| crystal | space group | system | method | mean atomic volume [Å³/atom] | observed |
|---|---|---|---|---|---|
| AlPO4 (aluminum orthophosphate) | I-4 | under 8 GPa | PET-MAD-S 1.6 (machine-learned potential) | 11.7 | AlPO4 (P3221) at ambient pressure: volume 12.88 Å³/atom (298 K, diffraction) |
| BeYbSi | P63/mmc | - | PBE | 17.6 | - |